First-principles data

According to r2SCAN, Hf3Au2Ga4 in C2/m has a number of 5d electrons per hafnium atom in filled states of 3.1, an occupied Hf 5d band centre relative to E_F of -2.58 eV, a number of 5d electrons per gold atom in filled states of 9.4, an occupied Au 5d band centre relative to E_F of -5.74 eV, a number of 4s electrons per gallium atom in filled states of 1.0 and an occupied Ga 4s band centre relative to E_F of -7.57 eV.

At the MS0 level, AlC2Hf in No. 123 (+1.2% uniaxial strain parallel to [001]) shows a density of states within about 0.2 eV of the Fermi energy of 0.571 states/eV per atom, a Fermi-surface average of v_F of 4.636 10⁵ m/s, an E(ε) − E(0) of 1.226 meV atom⁻¹ and a longitudinal stress in uniaxial tension (+) or compression (−) of 3.132 GPa.

According to r2SCAN, GdO12Y7 in No. 24 (absolute temperature 300 K) has a median mean free path (MFP) of heat-conducting phonons of 140 nm, a median velocity of the phonons responsible for heat conduction of 3.3 km/s and a median lifetime of heat-carrying phonons of 36 ps.

At the r2SCAN+U level, Na4LiCe3O8 in R-3m (remark: One compound that might be among its lowest competing phases, Ce16O27 (from the Materials Project, space group P1, with 86 atoms in its primitive cell), went uncalculated, so the energy above the hull may be too low) shows an energy above the convex hull of 67 meV atom⁻¹.

According to HSE06, a (11-2) slab of K4(H6TeO6)(P4O12)·2H2O in No. 15 (terminated by H (out of H2O3), with O (out of K2HO2), O, H, K2HO (out of K2HO2), KO2P, HO3 (out of H2O3) and P beneath, from the bulk band edges) has a surface electron affinity χ of 1.85 eV.

At the r2SCAN level, a neutral Si vacancy in Hf2Si in No. 140 (under silicon-rich conditions) shows a ΔE_f of 3.77 eV.

According to r2SCAN+rVV10 with HSE06 band edges, the Sb self-interstitial in orthorhombic S3Sb2 has a (+3/+1) CTL above the VBM of 0.91 eV, a (+3/+1) CTL below the CBM of 0.92 eV, a (+1/-1) CTL above the VBM of 1.31 eV and a (+1/-1) CTL below the CBM of 0.52 eV.

At the HSE06 with spin-orbit coupling level, Ba3Bi2O9Te in No. 165 (at the r2SCAN geometry) shows a calculated minimum vertical gap between the valence and conduction bands of 2.38 eV.